Simulation summary

monoclinic PbP7 (lead phosphide) (space group P2_1/c) by r2SCAN → average Bader volume per Pb atom 29.7 Å^3, average Bader volume per P atom 21.5 Å^3
monoclinic IGZO (space group P2/m), Ga–W complex (Ga_Zn–W_In), ordered arrangement of the alloy atoms by HSE06 (remark: Ga_Zn–W_In(+4) may not be converged; shallow levels aren't counted) → max. stable charge state 4 e
orthorhombic Ti3Co2RuSi3 (titanium cobalt ruthenium silicide) (space group Amm2) by MACE-MPA-0 (machine-learned potential) → E_form -0.81 eV atom⁻¹
orthorhombic Fr2PtSb2 (francium platinum antimonide) (space group Cmcm), (0 1 0) surface plane by r2SCAN+rVV10 → surface ionization potential (IP) 2.41 eV
tetragonal CrNi2Pd intermetallic (space group P4/mmm) by r2SCAN + SOC → orbital moment of Ni for c-axis magnetisation 0.028 μ_B, orbital moment of Pd for c-axis magnetisation 0.006 μ_B, orbital magnetic moment of nickel with spins along the a axis 0.027 μ_B
monoclinic YAcW2N6 (yttrium actinium tungsten nitride) (space group C2/c) by r2SCAN → V/N 15.9 Å^3/atom
hexagonal Ta3SiS6 (space group P6_3/mcm) by r2SCAN → interband contribution to ε2 at 0.5 eV 18, interband contribution to ε2 at 0.75 eV 5.7, interband contribution to ε2 at 1 eV 2.7, interband contribution to ε2 at 1.25 eV 0.35, interband contribution to ε2 at 1.5 eV 0.14, interband contribution to ε2 at 2 eV 5.4
rhombohedral Y4BiPdSe3 (yttrium bismuth palladium selenide) (space group R3m) by r2SCAN+rVV10 → E_form -1.59 eV atom⁻¹
CrN (space group I4/mmm) by LDA (remark: doubtful: it includes the strain energy of another functional's geometry) → E_form -0.66 eV atom⁻¹; vs experiment: CrN (γ, Fm-3m): formation enthalpy -29 kcal/mol
monoclinic Sr3NiC4 (strontium nickel carbide) (space group C2/m) by r2SCAN → Sr 4d projected DOS at the Fermi level (states/eV per Sr atom) 0.44, Ni 3d projected DOS at the Fermi level (states/eV per Ni atom) 0.098, C 2p projected DOS at the Fermi level (states/eV per C atom) 0.27
monoclinic Sc6SiSe5 (space group C2/m) by r2SCAN → transition temperature Tc calculated with μ* set to 0.10 0.00 K, transition temperature Tc calculated with μ* set to 0.16 0.00 K
tetragonal Ca2Ir4CdSi3 (calcium iridium cadmium silicide) (space group P-4m2) by AM05 → E_form -0.66 eV atom⁻¹
tetragonal Sc3Rh4Al intermetallic (space group P4/mmm), spin-orbit: if heavy by isotropic Eliashberg theory in r2SCAN → Tc from the isotropic Eliashberg equations using r2SCAN with any SOC correction applied 0.0 K
BaAl2Si2 (space group Cmcm), electrons by r2SCAN + SOC (remark: The undoped crystal's own electrons and holes change the coefficient by 10 μV/K or more up to 10²¹ per cm³ at 300 K, up to 10²¹ at 600 K and up to 10²¹ at 900 K, and the second set's often at heavier doping and lower temperature too. Those values hang on the overlap, and on giving electrons and holes the same relaxation time. r2SCAN can close a real gap) → Seebeck coefficient (1e+20 cm⁻³ doping, 900 K) -5 uV/K, Seebeck coefficient (1e+21 cm⁻³ doping, 900 K) -10 uV/K
monoclinic FeTaTe3 (iron tantalum telluride) (space group P2_1/m) by r2SCAN+rVV10 → elastic stiffness C44 28.5 GPa, elastic stiffness C55 20.5 GPa, elastic stiffness C66 15.7 GPa, elastic stiffness C15 -4.7 GPa, elastic stiffness C25 -1.9 GPa, elastic stiffness C35 -21.6 GPa
La2Pd3ZnGa4 (space group P-4m2) by r2SCAN → distance between the nearest palladium and gallium atoms 2.50 angstrom, distance between the nearest zinc and gallium atoms 2.56 angstrom, distance between the nearest lanthanum and gallium atoms 3.33 angstrom
monoclinic cesium neodymium tetraphosphate (space group P2_1) by r2SCAN (remark: signs depend on the cell's orientation) → second-order non-linear optical coefficient d22 -0.46 pm/V, second-order non-linear optical coefficient d23 0.10 pm/V, second-order non-linear optical coefficient d16 -0.05 pm/V, second-order non-linear optical coefficient d14 0.00 pm/V
monoclinic Ca3IrO6 (calcium iridium oxide) (space group P2_1/c), absolute temperature 600 K by r2SCAN → third-order force as a percentage of the second-order force for classical thermal displacements 22, 4ph percentage of the scattering rate of heat-carrying modes 24, percentage contribution of tunneling to thermal conductivity 39
BaZnB2O5 (space group C2) by r2SCAN (remark: signs depend on the cell's orientation) → d14 coefficient -5.7 pC/N, d16 coefficient 0.2 pC/N, d21 coefficient -2.3 pC/N, d22 coefficient -2.2 pC/N, d23 coefficient 3.2 pC/N, d25 coefficient -5.9 pC/N
CsRbCl (space group R3m), spin-orbit: if heavy by r2SCAN → ρ(300 K) for 8 nm × 8 nm wire (r2SCAN, SOC-corrected where applicable) 37.3 uOhm cm
CaNi2Si (space group P63/mmc), (10-11) surface, ending in half a plane of Si over Ni by r2SCAN → electron work function 3.95 eV
La(CO3)F (space group P-62m) by r2SCAN → hydrostatic pressure coefficient of the energy gap 65.9 meV/GPa, calculated band-gap deformation potential dE_g/d ln V -7.40 eV, calculated logarithmic volume derivative of the minimum direct bandgap -7.61 eV, inverse volume compressibility 112 GPa; vs experiment: La(CO3)F (hexagonal bastnäsite, P-62c): bulk modulus 105 GPa (single crystal, 300 K, single-crystal XRD in diamond anvil cell)
trigonal Sc9Al3O2 (scandium aluminum oxide) (space group P-3m1), Sn substitutional on Al (site 1 of 2), on 1 of 6 sublattice sites by HSE06 → average DOS within approximately ±0.4 eV of the Fermi level 0.735 states/eV per atom
triclinic AcPuO4(OH)2 (space group P-1) by r2SCAN+U → occupation n_5f per Pu atom 4.8, occupied Pu 5f band centre relative to the VBM -1.63 eV, occupation n_2p per O atom 4.5, occupied O 2p band centre relative to the VBM -2.09 eV, occupation n_1s per H atom 0.3, occupied H 1s band centre relative to the VBM -5.01 eV
orthorhombic ScAlB4 (scandium aluminum boride) (space group Cmmm) by r2SCAN → E_form -0.53 eV atom⁻¹
cubic spinel zinc germanate (space group Fd-3m) by r2SCAN → shear modulus μ 75 GPa, E 199 GPa
monoclinic LiSr2GeH (space group P2_1/m) by r2SCAN → formation energy relative to the convex hull 38 meV per atom, cohesive energy 2.83 eV atom⁻¹, ρ 3.55 g/cm3
tetragonal BaSr3Ti4O12 (barium strontium titanium oxide) (space group P4/mmm) by r2SCAN → m* of holes parallel to the (001) plane 1.9 mₑ, hole effective mass along c 2.4 mₑ
triclinic Mg4In7Sn intermetallic (space group P-1) by r2SCAN → distance between the nearest magnesium and indium atoms 3.15 angstrom, distance between the nearest magnesium and tin atoms 3.23 angstrom
rhombohedral AlNb3(PO4)6 (space group R3) by r2SCAN → NLO coefficient d_powder 1.56 pm/V, max. d_SHG (all polarizations parallel) 2.15 pm/V, Miller's delta 0.140 pm/V
rhombohedral Zn3InGaO6 (zinc indium gallium oxide) (space group R3m), Zn monovacancy, 3a site, fractional coordinates 0, 0, 0.12, growth limit where the defect forms most readily by r2SCAN with HSE06 band edges → energy of formation for net charge +4 with the electron chemical potential at the VBM 3.09 eV, energy of formation for net charge +2 with the electron chemical potential at the VBM 3.03 eV, energy of formation for net charge +1 with the electron chemical potential at the VBM 3.77 eV
hcp Ta (space group P63/mmc) by PET-OMat-S (machine-learned potential) → V/N 18.8 Å^3/atom; vs experiment: Ta (P-421m): volume 18.41 Å³/atom (diffraction)